According to r²SCAN+rVV10 with HSE06 band edges, cadmium tin phosphide (100) [I$\bar{4}$2d] on Sr$_3$Sn$_2$O$_7$(100) [Cmcm] has a valence band step from Sr$_3$Sn$_2$O$_7$ to CdSnP$_2$ of 3.24 eV and a conduction band step from Sr$_3$Sn$_2$O$_7$ to CdSnP$_2$ of 0.31 eV.
According to PBEsol, Mn$_3$Ag$_{11}$ (C2/m, no. 12) has an electronic DOS in a window of about ±0.4 eV centered on the Fermi energy of 0.356 states/eV per atom, a spin polarisation in the vicinity of the Fermi level of -23.88 % and a highest spin magnetic moment among all atomic sites of 3.922 Bohr magnetons.
At the PET-OMAD-S (machine-learned potential) level, Lu$_3$Zn$_4$Si$_2$ (P$\bar{6}$2m, no. 189) shows a cell volume per atom of 17 A^3/atom.
At the r²SCAN+rVV10 level, Cs4SrGe3Se9 (R3) shows an E$_{hull}$ of 0.0 meV/atom, an atomization energy per atom of 3.56 eV atom⁻¹ and a volumetric mass density of 4.61 g/cm³.
According to HSE06 + spin-orbit coupling, CB electrons in Ba$_3$Ge$_2$N$_2$ (P2$_1$/m, no. 11) has a Seebeck coefficient S at T = 300 K and doping concentration 1e+18 cm⁻³ of -4 μV K⁻¹, a Seebeck coefficient S at T = 300 K and doping concentration 1e+19 cm⁻³ of -4 μV K⁻¹, a Seebeck coefficient S at T = 300 K and doping concentration 1e+20 cm⁻³ of -4 μV K⁻¹ and a Seebeck coefficient S at T = 300 K and doping concentration 1e+21 cm⁻³ of -3 μV K⁻¹.
At the r2SCAN level, TaNi$_6$Sn (P4/mmm, no. 123) shows a N(E$_F$) with SOC of 0.51 per eV per atom.
According to r²SCAN+rVV10, C14H10O5 (C2/c) has an electron effective mass along b of 2.9 mₑ and an electron m* (∥ c) of 4.1 mₑ.
At the r²SCAN+rVV10 with HSE06 band edges level, a Pd$_2$B(110) [Pnnm]/barium triselenide (100) [P$\bar{4}$2$_1$m] stack (remark: this method failed a lab check: a barrier's change between two metals on one substrate) shows an n-type barrier height of 0.70 eV and a p-type barrier height of 1.16 eV.
At the HSE06 level, ordered GaAs$_{0.5}$P$_{0.5}$ (Pmc2$_1$, no. 26) shows a calculated E$_g$ of 1.7 eV. Experimentally, GaAs0.5P0.5 (alloy, F-43m) has a band gap of 2.0 eV (300 K).
According to r2SCAN, Fe-P amorphous alloy (24 at.% P, balance Fe) (remark: a learned potential made the glass) has a specific mass of 7.04 g/cm³.
At the r2SCAN level, VNiGa$_2$ (P4/mmm, no. 123) shows an absorption cross section per unit volume of a small sphere in water from 400 to 700 nm of 12 μm²/μm³ and an absorption cross section per unit volume of a small sphere in water from 700 to 1350 nm of 4.7 μm²/μm³.
According to r2SCAN, Ti$_4$SiP (P4/mcc, no. 124) has a Fermi-level density of states of 0.46 per eV per atom.
At the GAM level, YRh$_2$NiB (P4/mmm, no. 123) (remark: without LO-TO splitting) shows a highest Γ-point phonon frequency of 591 1/cm.
At the HSE06 level, YTiN$_2$ (R$\bar{3}$m, no. 166) (fixed YHfN$_2$ cell) shows a calculated E$_g$ of 0.0 eV.
According to r2SCAN, Fe$_2$Co$_3$Al (Cmmm, no. 65) has a reflectance (λ = 450 nm) of 53 %, a reflectance (λ = 550 nm) of 55 %, a reflectance (λ = 633 nm) of 55 % and a reflectance (λ = 650 nm) of 56 %.
At the r2SCAN level, Sr$_2$ScPd$_3$As$_4$ (P$\bar{4}$m2, no. 115) shows a reflectance (λ = 450 nm) of 37 %, a reflectance (λ = 550 nm) of 34 %, a reflectance (λ = 633 nm) of 34 % and a reflectance (λ = 650 nm) of 34 %.
According to r2SCAN, Na$_{i}$ migration in orthorhombic Si$_2$N$_2$O (1+ charge state) has a migration barrier height along [0 0 1] of 0.52 eV.
At the r²SCAN+rVV10 with HSE06 band edges level, the tellurium self-interstitial in Ba$_2$CaTe$_3$ (P$\bar{3}$m1, no. 164) (defect formation energy minimized over growth conditions) shows a midgap formation energy of 0.82 eV.
According to r2SCAN, Mg$_2$PdGa (P6$_3$/mmc, no. 194) has a ΔE$_f$ of -0.5 eV atom⁻¹.
According to r2SCAN, Sc$_2$Zr$_4$Ga$_3$N$_3$ (C2/c, no. 15) has a mean Bader basin volume V$_{Bader}$ of Sc of 10.5 Å3, a mean Bader basin volume V$_{Bader}$ of Zr of 14.3 Å3, a mean Bader basin volume V$_{Bader}$ of Ga of 25.0 Å3 and a mean Bader basin volume V$_{Bader}$ of N of 13.0 Å3.
According to r²SCAN+U, Ca$_3$V$_5$O$_{12}$ (C2/c, no. 15) has a cell volume per atom of 12 A^3/atom.
At the HISS+SOC level, the (11$\bar{2}$0) facet of BaGaGeH (P3m1, no. 156) (t$_{film}$ = 8.6 Å) shows a calculated minimum direct band gap of 1.207 eV.
At the PBEsol level, ordered Mg$_{0.25}$Hg$_{0.75}$S$_{0.25}$Se$_{0.5}$Te$_{0.25}$ (Cm, no. 8) ((100) in-plane biaxial strain of +2.4%) shows a cell volume per atom of 29 A^3/atom.
At the rev-vdW-DF2 level, WAlP$_2$S (P$\bar{3}$m1, no. 164) shows a ΔE$_f$ of -0.6 eV atom⁻¹.